{"compound": "Cr2PaSe6", "space_group": "C2/m", "method": "r2SCAN+rVV10", "electrons per atom (filled shells, Cr 3d)": 4.8, "band centre from the Fermi level (filled shells, Cr 3d) [eV]": -1.76, "electrons per atom (filled shells, Pa 6d)": 2.8, "electrons per atom (filled shells, Pa 5f)": 1.7, "band centre from the Fermi level (filled shells, Pa 5f) [eV]": -1.24, "electrons per atom (filled shells, Se 4p)": 4.3}
{"compound": "Ba5SrPt4", "space_group": "C2/m", "method": "r2SCAN", "resistivity times mean free path along worst axis [×10⁻¹⁶ Ω m²]": 56.3, "spin polarisation of current [%]": 2}
{"compound": "Ga2AlBP4", "space_group": "R3m", "system": "-2.25% biaxial strain in the (11-20) plane", "method": "PBEsol", "lowest optical phonon at the zone centre (negative if imaginary) [cm⁻¹]": 65.08}
{"compound": "NaFe5O8", "space_group": "P-3c1", "method": "r2SCAN+U", "volume [Å³/atom]": 11.0}
{"compound": "FeRh2Pt", "space_group": "P4/mmm", "method": "r2SCAN", "nearest neighbours (Fe–Rh) [Å]": 2.69, "nearest neighbours (Rh–Pt) [Å]": 2.69}
{"compound": "C10H6N2O6Re2", "space_group": "P2_1/m", "method": "r2SCAN+rVV10", "electrons per atom (filled shells, Re 5d)": 5.9, "band centre from the valence band top (filled shells, Re 5d) [eV]": -2.15, "electrons per atom (filled shells, C 2p)": 2.3, "band centre from the valence band top (filled shells, C 2p) [eV]": -5.40, "electrons per atom (filled shells, O 2p)": 4.4, "band centre from the valence band top (filled shells, O 2p) [eV]": -5.71}
{"compound": "Zr5RuSb3", "space_group": "P6_3/mcm", "method": "r2SCAN", "density [g/cm³]": 7.97, "energy above competing phases [meV/atom]": 81, "cohesive energy [eV/atom]": 5.42, "states at Fermi level [per eV per atom]": 0.94}
{"compound": "Ti7TaC4", "space_group": "R3m", "method": "PBEsol", "density of states within about 0.4 eV of the Fermi level [states/eV per atom]": 0.569}
{"compound": "Tl2PbBeCl6", "space_group": "R3", "method": "r2SCAN+rVV10 shifted to the HSE06 gap", "onset of direct absorption at 1 per μm [eV]": 4.88, "computed onset above band gap [eV]": 0.13, "onset of direct absorption at 10 per μm [eV]": 5.14, "direct absorption at 589 nm [per μm]": 0.00, "efficiency of an ideal solar cell 0.5 μm thick by direct absorption [%]": 0.0}
{"compound": "Mg8RuGa2", "space_group": "C2/m", "method": "r2SCAN", "elastic constant (C11) [GPa]": 92.6, "elastic constant (C12) [GPa]": 18.4, "elastic constant (C13) [GPa]": 27.8, "elastic constant (C22) [GPa]": 109, "elastic constant (C23) [GPa]": 35.6, "elastic constant (C33) [GPa]": 98.8}
{"compound": "SrW2O7", "space_group": "P-1", "method": "r2SCAN", "volume [Å³/atom]": 14.1}
{"compound": "Li3CuB3O7", "space_group": "P-1", "method": "r2SCAN+U", "computed least direct gap [eV]": 2.80}
{"compound": "RbCd4P2Sb", "space_group": "R-3m", "system": "on the lattice of RbCd4P2As", "method": "PBEsol", "lowest optical phonon at the zone centre (negative if imaginary) [cm⁻¹]": 29.23}
{"compound": "Ba2GdAmO6", "space_group": "Fm-3m", "system": "155Gd Mössbauer spectrum", "method": "r2SCAN", "isomer shift against a source in SmPd3 (Gd) [mm/s]": 0.41, "quadrupole coupling (Gd) [mm/s]": -0.01, "field gradient Vzz (Gd) [×10²¹ V/m²]": -0.014, "field gradient's asymmetry (Gd)": 0.00}
{"compound": "TlMnF4", "space_group": "C2/c", "method": "HSE06", "sizes of the largest moments within atomic spheres (Mn) [μB]": 3.29, "measured": "TlMnF4 (phase not stated): ordered moment = 3.13 μB (for Mn, 1.34 K, neutron powder diffraction)"}
{"compound": "Gd2SnS5", "space_group": "Pbam", "system": "calcium at the gadolinium position (CaGd), 1 in 8", "method": "MACE-MPA-0 (machine-learned potential)", "substitution energy [eV]": 1.11}
{"compound": "SrMgS2O8", "space_group": "R-3", "system": "+3% biaxial strain in the (0001) plane", "method": "MACE-MPA-0 (machine-learned potential)", "energy relative to the unstrained cell [meV/atom]": 8.575, "mean in-plane stress, positive in tension [GPa]": 3.486}
{"compound": "Rb2CdZnP2", "space_group": "P-6m2", "method": "BEEF-vdW", "elastic constant C44 [GPa]": 13.09, "Poisson's ratio (Hill average)": 0.235, "longitudinal speed of sound in a polycrystal [km/s]": 3.781, "transverse speed of sound in a polycrystal [km/s]": 2.226, "elastic Debye temperature [K]": 236.5}
{"compound": "SrMg3S4", "space_group": "Cmmm", "method": "BEEF-vdW", "volume [Å³/atom]": 20.5}
{"compound": "CsZnMnCl5", "space_group": "C2/c", "method": "r2SCAN+U+rVV10", "energy above hull [meV/atom]": 43, "density [g/cm³]": 3.21}
{"compound": "Co3Ga2", "space_group": "P4/mmm", "method": "r2SCAN", "bulk modulus [GPa]": 182}
{"compound": "GaS", "space_group": "Pnnm", "method": "r2SCAN", "r2SCAN gap without the coupling [eV]": 2.14, "measured": "GaS (beta, hexagonal layered, P63/mmc): band gap = 2.62 eV (single crystal, 10 K, optical transmission)"}
{"compound": "Ba3Si2B6O16", "space_group": "P-1", "system": "antisite silicon on the boron sublattice (SiB), site 2i at 0.32 0.76 0.3, in the growth that favours it most", "method": "r2SCAN with HSE06 band edges", "formation energy with Fermi level at valence band top (charge +1) [eV]": -3.35, "formation energy with Fermi level at valence band top (charge 0) [eV]": 2.64, "formation energy with Fermi level at valence band top (charge -1) [eV]": 7.22, "formation energy with Fermi level at valence band top (charge -2) [eV]": 13.98, "formation energy with Fermi level at valence band top (charge -3) [eV]": 20.99}
{"compound": "Y2O2Se (yttrium oxyselenide)", "space_group": "P-3m1", "system": "at 600 K", "method": "r2SCAN", "lattice thermal conductivity [W/(m K)]": 7.0, "isotopically pure lattice thermal conductivity [W/(m K)]": 7.1, "lattice thermal conductivity in 100 nm grains [W/(m K)]": 5.4, "lattice thermal diffusivity [mm²/s]": 3.1, "isochoric heat capacity [MJ/(m³ K)]": 2.30, "heat capacity weighted anharmonic linewidth percent of frequency": 2.7}
{"compound": "Ba2AsSe3Br", "space_group": "Pnma", "system": "F on Se's site, site 8d at 0.21 0.0 0.42, in the growth that favours it most", "method": "r2SCAN+rVV10 with HSE06 band edges", "formation energy with Fermi level in mid gap [eV]": 1.71}
{"compound": "defect chalcopyrite zinc gallium sulfide", "method": "r2SCAN", "strongest Raman line [cm-1]": 231, "strongest Raman line percent of area": 60, "strongest Raman line efficiency [×10⁻⁹ per cm per sr]": 1000, "total Raman efficiency [×10⁻⁹ per cm per sr]": 1700, "mean electronic permittivity": 5.51}
{"compound": "CsAsIF3", "space_group": "C2/m", "method": "r2SCAN", "quadrupole coupling size (As) [MHz]": 175, "highest NQR line (As) [MHz]": 87.3, "field gradient Vzz (I) [×10²¹ V/m²]": -8.35, "field gradient's asymmetry (I)": 0.20, "quadrupole coupling size (I) [MHz]": 139, "highest NQR line (I) [MHz]": 41.3}
{"compound": "C2H6N4O", "space_group": "P2_1/c", "method": "r2SCAN+rVV10", "highest phonon frequency [cm-1]": 3608, "highest longitudinal phonon frequency at gamma [cm-1]": 3608, "mean phonon frequency [cm-1]": 1166, "Debye temperature of the mean phonon frequency [K]": 2236, "widest phonon gap [cm-1]": 868, "zero point energy [meV/atom]": 216.8}
{"compound": "MgAl2SiN4", "space_group": "I-42m", "system": "N vacancy", "method": "DD-RSH-CAM", "transition level above valence band (+3/+2) [eV]": 1.29, "transition level below conduction band (+3/+2) [eV]": 4.21, "transition level above valence band (+2/+1) [eV]": 1.60, "transition level below conduction band (+2/+1) [eV]": 3.89, "transition level above valence band (+1/0) [eV]": 4.60, "transition level below conduction band (+1/0) [eV]": 0.90}
{"compound": "N2O3 (nitrogen(III) oxide)", "space_group": "P2_12_12_1", "method": "HSE06+D3", "highest vibration at Γ, without the longitudinal shift, in HSE06 [cm⁻¹]": 2018, "share of the strongest infrared line in the strength of all, in HSE06 [%]": 26, "strength of the strongest infrared line in HSE06 [km/mol per formula unit]": 514, "strength per volume of all the infrared lines in HSE06 [km/mol per Å³]": 26.58, "frequency of the strongest infrared line in HSE06 [cm⁻¹]": 1712}
{"compound": "NiTaO4", "space_group": "I41md", "method": "r2SCAN+U and HSE06", "elastic constant (C11) [GPa]": 371, "elastic constant (C12) [GPa]": 33.7, "elastic constant (C13) [GPa]": 137, "elastic constant (C33) [GPa]": 380, "elastic constant (C44) [GPa]": 100, "elastic constant (C66) [GPa]": 37.7}
{"compound": "Ag2Mn3Cl8", "space_group": "R-3m", "method": "r2SCAN+U", "electron density of states mass [m_e]": 0.40, "effective density of conduction states at 300 K [per cm³]": 6.4e+18, "distance to the next conduction band of its spin [eV]": 0.18, "hole mass [m_e]": 4.0, "hole density of states mass [m_e]": 5.1, "effective density of valence states at 300 K [per cm³]": 2.9e+20}